First-principles data

crystal, space group, functional, remark, enthalpy of formation [eV/atom], measured
YIn3O6, Pm, revPBE, doubtful: it includes the strain energy of another functional's geometry, -1.81, -
Na2ThTi3O9, Pnma, DFT-r2SCAN, -, -3.25, -
KSrMn₃As₃, P4/nmm, DFT-r2SCAN, -, -0.82, -
Sr₈H₈I₅Br₃, P4mm, r²SCAN+rVV10, -, -1.48, -
NaBaBO₃, C2/m, r²SCAN+rVV10, -, -2.79, -
B2 YRh, Pm-3m, DFT-PBEsol, -, -0.80, "formation enthalpy = -152 kJ/mol, or -0.789 eV/atom"
Pb₃Sn₂SeTe₄, I4mm, DFT-r2SCAN, doubtful: it includes the strain energy of another functional's geometry, -0.42, -
Fe₂Hf₃Ta₂O₁₃, Cm, DFT-PBE, -, -2.70, -
K₂Sr(O₂)₂, P6₃/mmc, DFT-r2SCAN, -, -1.41, -
Hg₂GeS₄, I-4, r²SCAN+rVV10, -, -0.30, -
LuPdZn, Pnma, r²SCAN+rVV10, -, -0.77, -
BeMnO₃, R-3c, r²SCAN+U, -, -2.19, -
MgVH₄, R-3m, DFT-PBE, -, -0.14, -
β-PbO, Pbcm, HSE06+D3, -, -1.04, formation enthalpy = -217.3 kJ/mol (at 298 K)
cubic dimagnesium stannide, -, PET-MAD-S 1.6 (machine-learned potential), -, -0.27, "formation enthalpy = -18.3 kcal/mol, or -0.265 eV/atom (298 K)"
GdIr₄Zn, P-6m2, DFT-r2SCAN, -, -0.46, -
Ba₄TeS₃, Pm-3m, r²SCAN+D3(BJ), -, -2.33, -
BaAg₂S₂, P-3m1, DFT-r2SCAN, -, -1.05, -
Mg₅Hg₃F₁₂, P-31m, DFT-r2SCAN, -, -3.09, -
RbYSe2, P63/mmc, r²SCAN+rVV10, -, -2.04, -
Sr3Ir4Zn4, I-43m, DFT-PBEsol, -, -0.27, -
Na₂CaZn₃As₄, Imm2, r²SCAN+rVV10, -, -0.63, -
AlB2-type ThAl₂, -, r²SCAN+rVV10, -, -0.49, "formation enthalpy = -140 kJ/mol (298 K, direct synthesis calorimetry)"
Hg₃B₂F₇, R-3m, r²SCAN+rVV10, -, -2.19, -
TaNbH₆As₄O₁₈, P1, DFT-r2SCAN, -, -1.59, -
CaAl₂S₄ (calcium thioaluminate), I-4, DFT-PBEsol, -, -1.39, -
C15 HfW₂, Fd-3m, DFT-PBE, -, -0.17, -
L12 TaIr3, Pm-3m, optB88-vdW, -, -0.70, -
InSnGeTe, R-3m, r²SCAN+rVV10, -, -0.21, -
AgGaI₄, P-42c, DFT-r2SCAN, -, -0.52, -
HfZrTiN₃, I4mm, RPBE, doubtful: it includes the strain energy of another functional's geometry, -1.71, -
TaNbMo₂, Cmm2, DFT-r2SCAN, -, -0.07, -